DFT results

With hybrid DFT (HSE06), we obtain for tetragonal Cd1 F4 Rb2 (I4/mmm) (remark: without LO-TO splitting) a highest-frequency Γ mode without LO–TO splitting of 395 cm^-1.

With r2SCAN+D3(BJ), we obtain for monoclinic Ag1 Br1 Cl1 (P2<sub>1</sub>/m) (remark: without LO-TO splitting) a highest-frequency Γ mode without LO–TO splitting of 242 cm^-1.

With MACE-MPA-0 (machine-learned potential), we obtain for WAu8 (I4/mmm) (remark: doubtful: it relaxed to a cell whose proportions differ from the given one's by over 8%; without LO-TO splitting) a highest-frequency Γ mode without LO–TO splitting of 123 cm^-1.

With DFT-PBEsol, we obtain for tetragonal Ga1 In4 P5 (I-4) (remark: without LO-TO splitting) a highest-frequency Γ mode without LO–TO splitting of 351 cm^-1.

Calculations on triclinic As1 Ba2 P7 (P1) with DFT-PBEsol (remark: without LO-TO splitting) yield a highest-frequency Γ mode without LO–TO splitting of 455 cm^-1.

With HISS, we obtain for Pd3In2Sn3 (R-3m) (remark: without LO-TO splitting) a highest-frequency Γ mode without LO–TO splitting of 238 cm^-1.

Calculations on CaMg2(PO4)2 (P-3) with DFT (r2SCAN) (remark: without LO-TO splitting) yield a highest-frequency Γ mode without LO–TO splitting of 1197 cm^-1.

With DFT-PBEsol, we obtain for NaBa2SbO (P4/mmm) (remark: without LO-TO splitting) a highest-frequency Γ mode without LO–TO splitting of 237 cm^-1.

With GAM, we obtain for trigonal Ir1 Na1 Se2 (P-3m1) (remark: without LO-TO splitting) a highest-frequency Γ mode without LO–TO splitting of 186 cm^-1.

With DFT (LDA), we obtain for orthorhombic Mo1 Ta3 (Immm) (at 8 GPa) (remark: without LO-TO splitting) a highest-frequency Γ mode without LO–TO splitting of 232 cm^-1.

With DFT (r2SCAN), we obtain for orthorhombic P1 Ru1 Ta1 (Pnma) (remark: without LO-TO splitting) a highest-frequency Γ mode without LO–TO splitting of 425 cm^-1.

Calculations on Ti3As4 (Pnma) with DFT (r2SCAN) (remark: without LO-TO splitting) yield a highest-frequency Γ mode without LO–TO splitting of 293 cm^-1.

With DFT-PBEsol, we obtain for hexagonal Al1 Cu2 Sr1 (P6<sub>3</sub>/mmc) (remark: without LO-TO splitting) a highest-frequency Γ mode without LO–TO splitting of 333 cm^-1.

With DFT-PBEsol, we obtain for ZrTiNi (P4/nmm) (remark: without LO-TO splitting) a highest-frequency Γ mode without LO–TO splitting of 297 cm^-1.

Calculations on orthorhombic Li1 P3 Si2 (Imm2) (+0.75% shear strain between [001] and [100]) with DFT-PBEsol (remark: without LO-TO splitting) yield a highest-frequency Γ mode without LO–TO splitting of 519 cm^-1.

With PET-OMat-S (machine-learned potential), we obtain for trigonal dicesium plutonium hexachloride (Cs<sub>2</sub>PuCl<sub>6</sub>) (P-3m1) (+1.6% biaxial strain in the (11-20) plane) (remark: without LO-TO splitting) a highest-frequency Γ mode without LO–TO splitting of 279 cm^-1.

Calculations on zinc-blende ZnSe (F-43m) (+3% uniaxial strain along [001]) with r2SCAN+D3(BJ)-ATM (remark: without LO-TO splitting) yield a highest-frequency Γ mode without LO–TO splitting of 208 cm^-1. Measurements on unstrained ZnSe (zinc blende, F-43m) find a highest zone-centre phonon of 205 cm⁻¹ (powder, 300 K, Raman scattering).

With rev-vdW-DF2, we obtain for Ba2Cu (I4/mmm) (on the lattice of Ba2Ag) (remark: without LO-TO splitting) a highest-frequency Γ mode without LO–TO splitting of 92 cm^-1.

Calculations on tetragonal Mg1 Rh4 Zn3 Zr4 (I4mm) with DFT (r2SCAN) (remark: without LO-TO splitting) yield a highest-frequency Γ mode without LO–TO splitting of 316 cm^-1.

With DFT (r2SCAN), we obtain for trigonal C1 Nb10 Si6 (P-31m) (remark: without LO-TO splitting) a highest-frequency Γ mode without LO–TO splitting of 563 cm^-1.

Calculations on rhombohedral Gd1 O2 Sc1 (R-3m) (at 12 GPa) with MACE-MPA-0 (machine-learned potential) (remark: without LO-TO splitting) yield a highest-frequency Γ mode without LO–TO splitting of 643 cm^-1.

With PET-OMat-S (machine-learned potential), we obtain for tetragonal Au1 Ni2 Y3 (P4/mmm) (remark: without LO-TO splitting) a highest-frequency Γ mode without LO–TO splitting of 171 cm^-1.

With DFT-PBEsol, we obtain for hexagonal Ag1 Ga2 Pd1 Ti2 (P-6m2) (remark: without LO-TO splitting) a highest-frequency Γ mode without LO–TO splitting of 276 cm^-1.

With DFT (r2SCAN), we obtain for tetragonal Be1 Se2 Zn1 (P-4m2) (remark: without LO-TO splitting) a highest-frequency Γ mode without LO–TO splitting of 513 cm^-1.

Calculations on C14H8Li2O4 (P21/c) with r2SCAN+rVV10 (remark: without LO-TO splitting) yield a highest-frequency Γ mode without LO–TO splitting of 3205 cm^-1.

Calculations on orthorhombic Cd4 Ga1 La2 Sn1 Zn2 (C222) (on the lattice of La2Au4Zn2GaSn) with PET-MAD-S 1.6 (machine-learned potential) (remark: doubtful: it relaxed to a cell whose proportions differ from the given one's by over 8%; without LO-TO splitting) yield a highest-frequency Γ mode without LO–TO splitting of 219 cm^-1.

With hybrid DFT (HSE06), we obtain for tetragonal Bi2 Ca2 O2 Sr3 (P-4m2) (remark: without LO-TO splitting) a highest-frequency Γ mode without LO–TO splitting of 406 cm^-1.

Calculations on CrMo2Pd6Zn3 (Cmmm) with DFT (r2SCAN) (remark: not the ground state; without LO-TO splitting) yield a highest-frequency Γ mode without LO–TO splitting of 227 cm^-1.

Calculations on tetragonal silver indium diselenide with DFT (LDA) (remark: without LO-TO splitting) yield a highest-frequency Γ mode without LO–TO splitting of 211 cm^-1. When it is measured, the highest zone-centre phonon is 219 cm⁻¹ (single crystal, polarised far-infrared reflectivity at room temperature).

With HSE06+D3(BJ), we obtain for trigonal H2 Hg2 O3 (P-3m1) (remark: without LO-TO splitting) a highest-frequency Γ mode without LO–TO splitting of 3842 cm^-1.

Calculations on rhombohedral Al4 Co2 Ir1 Ni1 (R-3m) with MACE-MPA-0 (machine-learned potential) (remark: without LO-TO splitting) yield a highest-frequency Γ mode without LO–TO splitting of 341 cm^-1.

Calculations on Ga2SbS4 (I4/m) with GAM (remark: without LO-TO splitting) yield a highest-frequency Γ mode without LO–TO splitting of 369 cm^-1.